First-principles data

Cr2W5 in C2/m
functional: PBEsol+DMFT
Sommerfeld coefficient: 9.814 mJ/(mol K²)

CuMoRh2 in I4/mmm
functional: PBEsol+DMFT
Sommerfeld coefficient: 5.592 mJ/(mol K²)

GeZn5 in Cmmm
functional: r2SCAN
energy above the hull (EAH): 130 meV/atom
atomisation energy per atom: 1.74 eV per atom
DOS at the Fermi level: 0.28 per eV per atom
Sommerfeld parameter γ from the bare DOS at E_F: 4.02 mJ/(mol K²)
mass density: 7.29 g/cm^3

BaBiMg2Sb in P3m1
functional: PET-OMAD-S (machine-learned potential)
standard entropy at 298.15 K: 209.20 J/(mol K)

Au6GaSr in R-3m
functional: r2SCAN
energy above the hull (EAH): 60 meV/atom
atomisation energy per atom: 3.50 eV per atom
DOS at the Fermi level: 0.21 per eV per atom
Sommerfeld parameter γ from the bare DOS at E_F: 3.92 mJ/(mol K²)
mass density: 12.67 g/cm^3
energy of formation including the spin-orbit interaction: -0.355 eV per atom

MgFe6Ge6 in P6/mmm
functional: PBEsol+DMFT
Sommerfeld coefficient: 191.8 mJ/(mol K²)

GeIn3Sr2 in Pmm2
functional: r2SCAN
energy above the hull (EAH): 73 meV/atom
atomisation energy per atom: 2.98 eV per atom
DOS at the Fermi level: 0.36 per eV per atom
Sommerfeld parameter γ from the bare DOS at E_F: 5.04 mJ/(mol K²)
mass density: 5.35 g/cm^3

Bi2S3 in R-3c
functional: PBEsol
softest optical mode frequency at q = 0 (negative if unstable): 44.86 cm^-1
mean linear thermal expansivity at 300 K: 8.481 ppm/K
overall Grueneisen parameter (T = 300 K): 0.954
C_P(T = 300 K): 119.80 J/(mol K)
standard entropy at 298.15 K: 204.25 J/(mol K)
expt.: Bi2S3 (Pnma): heat capacity 122.2 J/(mol K) (298.15 K, evaluated compilation), standard entropy 200.4 J/(mol K) (298.15 K, evaluated compilation)

Li2S3Si in Cmc2_1
functional: r2SCAN, harmonic
first phonon band gap edge ratio from r2SCAN (upper/lower, 1 when there is no gap): 1.11
r2SCAN ZPE: 54.1 meV/atom
vib. entropy (298 K, r2SCAN): 138.6 J/(mol K)

Ca4Zn2Ga in R-3m
functional: r2SCAN
energy above the hull (EAH): 78 meV/atom
atomisation energy per atom: 2.26 eV per atom
DOS at the Fermi level: 0.66 per eV per atom
Sommerfeld parameter γ from the bare DOS at E_F: 10.78 mJ/(mol K²)
mass density: 3.08 g/cm^3

GaLa3O6 in Cmc2_1
functional: r2SCAN, quasi-harmonic to first order, at constant pressure, with the electrons' part, if any
r2SCAN isobaric heat capacity at 300 K: 210 J/(mol K)

ClTe2U in Cmcm
functional: r2SCAN+rVV10
energy above the hull (EAH): 140 meV/atom
atomisation energy per atom: 4.27 eV per atom
DOS at the Fermi level: 0.24 per eV per atom
Sommerfeld parameter γ from the bare DOS at E_F: 2.24 mJ/(mol K²)
mass density: 7.47 g/cm^3
energy of formation including the spin-orbit interaction: -1.157 eV per atom

LaMo6Te8 in R-3
functional: r2SCAN+rVV10
energy above the hull (EAH): 27 meV/atom
atomisation energy per atom: 4.53 eV per atom
DOS at the Fermi level: 0.63 per eV per atom
Sommerfeld parameter γ from the bare DOS at E_F: 22.4 mJ/(mol K²)
mass density: 7.65 g/cm^3
energy of formation including the spin-orbit interaction: -0.502 eV per atom

Ag4Ba3Bi4 in Immm
functional: r2SCAN+rVV10
energy above the hull (EAH): 17 meV/atom
atomisation energy per atom: 3.32 eV per atom
DOS at the Fermi level: 0.16 per eV per atom
Sommerfeld parameter γ from the bare DOS at E_F: 4.1 mJ/(mol K²)
mass density: 8.55 g/cm^3
energy of formation including the spin-orbit interaction: -0.626 eV per atom

tantalum(II) oxide (TaO) in Pm-3m
functional: r2SCAN, harmonic, at constant volume
harmonic heat capacity C_V at 298 K (r2SCAN): 40.2 J/(mol K)

GaNiSrZn2 in Imm2
functional: r2SCAN
energy above the hull (EAH): 104 meV/atom
atomisation energy per atom: 2.71 eV per atom
DOS at the Fermi level: 0.44 per eV per atom
Sommerfeld parameter γ from the bare DOS at E_F: 5.20 mJ/(mol K²)
mass density: 6.08 g/cm^3

CeGe2Rh2 in I4/mmm
functional: r2SCAN
energy above the hull (EAH): 0.0 meV/atom
atomisation energy per atom: 5.45 eV per atom
DOS at the Fermi level: 0.76 per eV per atom
Sommerfeld parameter γ from the bare DOS at E_F: 8.95 mJ/(mol K²)
mass density: 8.96 g/cm^3

glassy B0.5Si0.29Zn0.14P0.07O1.645
functional: r2SCAN+rVV10
remark: a learned potential made the glass
phonon entropy at 300 K: 1.78 k_B per atom
zero-point energy: 112 meV/atom

BRuTi in Pbam
functional: r2SCAN
energy above the hull (EAH): 9 meV/atom
atomisation energy per atom: 6.56 eV per atom
DOS at the Fermi level: 0.28 per eV per atom
Sommerfeld parameter γ from the bare DOS at E_F: 1.98 mJ/(mol K²)
mass density: 7.73 g/cm^3

CrIr4PdRh2 in P-4m2
functional: PBEsol+DMFT
Sommerfeld coefficient: 24.304 mJ/(mol K²)

Suzuki-type Cl8MgNa6
functional: a learned potential, quasi-harmonic to first order, at constant pressure, on a structure that the potential relaxed and DFT didn't
heat capacity at constant pressure at 300 K by a learned potential: 369 J/(mol K)

FePTa4 in P4/mcc
functional: PBEsol+DMFT
Sommerfeld coefficient: 12.816 mJ/(mol K²)

Cl4LiV in P-1
functional: r2SCAN+U+rVV10
heat capacity at constant volume (50 K): 30.0 J/(mol K)
heat capacity at constant volume (100 K): 77.4 J/(mol K)
heat capacity at constant volume (200 K): 121.8 J/(mol K)
heat capacity at constant volume (298 K): 136.2 J/(mol K)
heat capacity at constant volume (600 K): 145.8 J/(mol K)
heat capacity at constant volume (1000 K): 148.2 J/(mol K)

CFe2ScTi in P4/mmm
functional: PBEsol+DMFT
Sommerfeld coefficient: 22.045 mJ/(mol K²)